First-principles data

At the SevenNet-0 (machine-learned potential) level, Li2Ge4O9 in Pca2_1 shows a volume of 12 Å³ per atom. Measurements on Li2Ge4O9 (Pca21) find a volume of 11.36 Å³/atom (298 K, diffraction).
According to r²SCAN, LiEuO2 in Pnma has an electron mass (along b) of 4.5 m_e, an electron mass (along a) of 7.1 m_e and an electron mass (along c) of 8.8 m_e.
At the HSE06 + spin-orbit coupling level, holes in Y2ScIn3Te6 in C2/m shows a highest power factor over relaxation time (300 K) of 1.1 ×10¹⁰ W/(m K² s), a highest power factor over relaxation time (600 K) of 3.2 ×10¹⁰ W/(m K² s) and a highest power factor over relaxation time (900 K) of 5.9 ×10¹⁰ W/(m K² s).
At the BEEF-vdW level, AgCo4Ni3 in P3m1 ((0001) plane strained biaxially by -1.5%) shows a density of states within about 0.2 eV of the Fermi level of 1.092 states/eV per atom, a spin polarisation near the Fermi level of -71.27 %, a largest spin moment on one atom of 1.731 μB, an energy relative to the unstrained cell of 6.865 meV/atom and a mean in-plane stress, positive in tension of -6.248 GPa.
At the r2SCAN+D4 level, Hg3Sb2Se3 in R3m shows a bulk modulus of 48 GPa.
At the r2SCAN+U level, Ac2NiNpO8 in P-1 shows an energy above hull of 98 meV/atom, a density of 8.10 g/cm³ and a formation energy with spin-orbit coupling of -2.824 eV/atom.
According to r²SCAN, YAl3N4 in Cm has a mean Bader basin volume (Y) of 13.2 Å³, a mean Bader basin volume (Al) of 4.2 Å³ and a mean Bader basin volume (N) of 18.0 Å³.
At the r²SCAN level, Ba3Pt4Zn4 in I-43m shows a states at the Fermi level of 0.29 per eV per atom.